According to r2SCAN meta-GGA, K4 O6 (Cc) has an average Bader charge of K of 0.85 e and an average Bader charge of O of -0.57 e.
According to r2SCAN meta-GGA, a Ba/SiGe(110) stack has a specific interface energy γ$_{i}$ of -0.500 J m-2.
According to r2SCAN meta-GGA, In2 O6 W1 (P4$_{2}$/mnm) has an optical permittivity ε$_{opt}$ of 5.02, a phonon contribution to the static permittivity of 22.2, an index of refraction (n) of 2.24, an optical anisotropy Δn of 0.117, a sub-gap reflectivity R of 0.147 and an electronic contribution to the polarizability of 15.2 Å³ per formula unit.
According to r²SCAN with HSE06 band edges, C on O's site in CaTe2O5 (P21/c) (site 4e at 0.48 0.61 0.09, in the growth that favours it most) (remark: further charges may be stable) has an energy of formation for net charge -2 with the electron chemical potential at the VBM of 11.84 eV.
At the HSE06 hybrid DFT level, O5 V2 (Pnma) shows a theoretical minimum direct energy gap of 3.73 eV. Measurements on O5 V2 (Pmmn) find a smallest direct gap of 2.3 eV (powder, diffuse reflectance).
At the r2SCAN meta-GGA level, the fluorite-type ScH$_{2}$(111) surface shows an E$_{vac}$ − E$_{F}$ of 3.4 eV.
According to r²SCAN+rVV10, C$_{5}$H$_{11}$NO$_{5}$S (P-1) has an electric field gradient V$_{zz}$ at N of -10.1 ×10²¹ V/m², an EFG asymmetry parameter η at the N site of 0.37, a magnitude of e²qQ/h at the N site of 4.99 MHz, a highest pure quadrupole resonance frequency of nitrogen of 4.20 MHz, an electric field gradient V$_{zz}$ at S of 5.96 ×10²¹ V/m² and an EFG asymmetry parameter η at the S site of 0.45.
At the r²SCAN+U level, In3 Mo1 O7 (P2$_{1}$) shows a K$_{0}$ of 160 GPa.
According to r²SCAN+SOC, γ-Cu$_{3}$SbS$_{3}$ has a valence-band spin splitting of 24 meV, a valence-band spin-splitting strength α$_{v}$ of 0.19 eV Å and a conduction-band spin splitting Δ$_{c}$ of 19 meV.
At the MACE-MPA-0 (machine-learned potential) level, Cu1 Rh1 Ti1 (C2/c) (biaxially strained by +4.5% in the (010) plane) (remark: without LO-TO splitting) shows a highest-frequency Γ mode without LO–TO splitting of 241 cm^-1.
According to r²SCAN+rVV10, the Cu1 Pt1 Zn2(110) surface (Fm-3m) has an E$_{surf}$ of 1.6 J m-2.
According to the bands' velocities (r²SCAN, with PBEsol's spin-orbit correction), Ni5 Ta1 Zn2 (P4/mmm) (spin-orbit: if heavy) has a plasma frequency (r2SCAN, with any SOC correction) of 2.91 eV.
At the r2SCAN meta-GGA level, C4 Nb2 Ti1 W1 (Cm) shows a ⟨d⟩ from the Ti site to its 6 NNs of 2.249 Å.
According to r2SCAN meta-GGA, Cu2 Hg1 S1 Se3 Sn1 (Cm) has a minimum anti-site pair energy of 0.17 eV.
According to r²SCAN+rVV10 with HSE06 band edges, an I atom occupying a Se lattice site (I$_{\mathrm{Se}}$) in As1 Ba1 Se3 (P2$_{1}$/c) (on the 4e position, fractional coordinates 0.36, 0.5, 0.27) has a (+/0) charge transition level above the VBM of 1.27 eV, a (+/0) charge transition level below the CBM of 1.14 eV, a (0/-) charge transition level above the VBM of 1.40 eV and a (0/-) charge transition level below the CBM of 1.02 eV.
According to HSE06 hybrid DFT, Co1 F6 Na2 Tl2 (C2/m) has a theoretical energy gap of 3.0 eV.
According to r²SCAN+rVV10, Y8GaTe4S3 (R-3m) (remark: metallic, and in good metals electrons carry most of the heat) has a Pugh ratio (K/G) of 1.61, a longitudinal sound velocity of 4.92 km s⁻¹, a shear sound velocity of 2.87 km s⁻¹, a v$_{m}$ of 3.18 km s⁻¹, a Debye temperature T$_{D}$ of 322 K and a κ$_{ph}$,min of 0.69 W/mK.
At the r²SCAN+rVV10 with HSE06 band edges level, a Se interstitial (Se$_{\mathrm{i}}$) in Cd2 S1 Se1 (P-4m2) (at the chemical potential limit most favorable to the defect) shows an energy of formation for net charge +2 with the electron chemical potential at the VBM of 0.91 eV, an energy of formation for net charge +1 with the electron chemical potential at the VBM of 1.12 eV and an energy of formation for net charge 0 with the electron chemical potential at the VBM of 1.62 eV.
According to MACE-MPA-0 (machine-learned potential), Au2 Cu1 V1 (I-4m2) (remark: not the ground state) has a C44 of 59.39 GPa, a ν$_{H}$ of 0.359, a longitudinal acoustic velocity (polycrystalline average) of 3.740 km s⁻¹, a transverse sound velocity v$_{t}$ of the polycrystalline aggregate of 1.754 km s⁻¹ and a θ$_{D}$^el of 234.9 K.
According to r2SCAN meta-GGA, Er1 Ni1 Si2 (Cmcm) has an elastic stiffness C11 of 202 GPa, an elastic stiffness C12 of 100 GPa, an elastic stiffness C13 of 72.4 GPa, an elastic stiffness C22 of 215 GPa, an elastic stiffness C23 of 119 GPa and an elastic stiffness C33 of 235 GPa.
According to r²SCAN+rVV10 with HSE06 band edges, the SiO$_{2}$(100) (P4$_{1}$2$_{1}$2)/GaAs(110) (F-43m) heterojunction has a VBO (film − the substrate) of -3.47 eV and a CBO (film − the substrate) of 2.78 eV.
According to r2SCAN meta-GGA, Ag9 Ga1 In2 (P4/mmm) has an ε$_{2}$ at 0.5 eV excluding the intraband (Drude) term of 33, an ε$_{2}$ at 0.75 eV excluding the intraband (Drude) term of 25, an ε$_{2}$ at 1 eV excluding the intraband (Drude) term of 28, an ε$_{2}$ at 1.25 eV excluding the intraband (Drude) term of 21, an ε$_{2}$ at 1.5 eV excluding the intraband (Drude) term of 15 and an ε$_{2}$ at 2 eV excluding the intraband (Drude) term of 6.0.
At the AM05 level, Zr2SiSb3 (P-4m2) shows a theoretical energy gap of 0.0 eV.
At the r2SCAN meta-GGA level, NaGaP (C2/m) shows a distance between the nearest gallium and phosphorus atoms of 2.42 Å and a distance between the nearest sodium and phosphorus atoms of 2.88 Å.